Within PBEsol+DMFT, BaSrAgCuO₄ (Pmmm) (+3.6% shear strain between [100] and [001]) is found to have an electronic heat capacity coefficient of 2.216 mJ/(mol K²).
Pt₄Ni₅ (I4/mmm) (+1.6% biaxial strain in the (001) plane) was studied in PBEsol+DMFT, where its electronic heat capacity coefficient equals 81.477 mJ/(mol K²).
Within PBEsol+DMFT, ordered ZrW₀.₅Mo₀.₅ (P4mm) is found to have an electronic heat capacity coefficient of 4.416 mJ/(mol K²).
A (100) slab of SmRu₂Ge₂ (I4/mmm) (4.2 Å film) was studied in PBEsol+DMFT, where its electronic heat capacity coefficient equals 24.955 mJ/(mol K²).
Ni₂AlB₂ (Cmmm) was studied in PBEsol+DMFT, where its electronic heat capacity coefficient equals 2.970 mJ/(mol K²).
Within PBEsol+DMFT, W₅MoN₆ (P3m1) is found to have an electronic heat capacity coefficient of 19.98 mJ/(mol K²).
Within PBEsol+DMFT, Sc₃Rh₂Pt (P4/mmm) (-3% biaxial strain in the (001) plane, other dimensions held) is found to have an electronic heat capacity coefficient of 5.772 mJ/(mol K²).
Au5NiAs (P4/mmm) was studied in PBEsol+DMFT, where its electronic heat capacity coefficient equals 16.317 mJ/(mol K²).
Within PBEsol+DMFT, Y3PdAg2 (P4/mmm) is found to have an electronic heat capacity coefficient of 10.944 mJ/(mol K²).
ErFe2Si2 (I4/mmm) (+1% biaxial strain in the (001) plane) was studied in PBEsol+DMFT, where its electronic heat capacity coefficient equals 14.065 mJ/(mol K²).
V₄Fe₅Al (P4/mmm) was studied in PBEsol+DMFT, where its electronic heat capacity coefficient equals 82.96 mJ/(mol K²).
Within PBEsol+DMFT, MgScCoNi3 (R3m) is found to have an electronic heat capacity coefficient of 43.878 mJ/(mol K²).
Zr₃TiN (Pm-3m) was studied in PBEsol+DMFT, where its electronic heat capacity coefficient equals 15.255 mJ/(mol K²).
Within PBEsol+DMFT, W₂CoPt₂Ni (P4mm) (on the lattice of Fe2CoPt2Ni) is found to have an electronic heat capacity coefficient of 54.870 mJ/(mol K²).
Within PBEsol+DMFT, TiZnGe (P-6m2) is found to have an electronic heat capacity coefficient of 6.675 mJ/(mol K²).
The (11-20) surface of Co3Al4 (R3m) (5.4 Å film) was studied in PBEsol+DMFT, where its electronic heat capacity coefficient equals 76.23 mJ/(mol K²).
LaNi₂In (R-3m) was studied in PBEsol+DMFT, where its electronic heat capacity coefficient equals 9.084 mJ/(mol K²).
A (010) slab of Co₄Pt₃Ni (Immm) (3.7 Å film) was studied in PBEsol+DMFT, where its electronic heat capacity coefficient equals 217.44 mJ/(mol K²).
Within PBEsol+DMFT, AlMoPt₆ (P4/mmm) is found to have an electronic heat capacity coefficient of 17.408 mJ/(mol K²).
Within PBEsol+DMFT, Zr₂Co (I4/mcm) is found to have an electronic heat capacity coefficient of 9.258 mJ/(mol K²). In the lab, it shows a Sommerfeld coefficient of 27.99 mJ/(mol K²) (at a low temperature, by calorimetry).
Within PBEsol+DMFT, Ta₄ReWCr₂ (Pmm2) is found to have an electronic heat capacity coefficient of 14.104 mJ/(mol K²).
Rh₂Al₃ (I4/mmm) was studied in PBEsol+DMFT, where its electronic heat capacity coefficient equals 7.155 mJ/(mol K²).
Within PBEsol+DMFT, a (100) slab of Ir₂CoNi (I-4m2) (5.4 Å film) is found to have an electronic heat capacity coefficient of 33.420 mJ/(mol K²).
Within PBEsol+DMFT, HfZrVTe6 (R3) is found to have an electronic heat capacity coefficient of 68.490 mJ/(mol K²).